formula  symmetry  system  theory  volume [Å³/atom]  measured
As2Se3  P-3m1  +1.6% biaxial strain in the (0001) plane  r2SCAN+D3(BJ)  23.7  unstrained As2Se3 (P21/c): volume 25.93 Å³/atom (diffraction)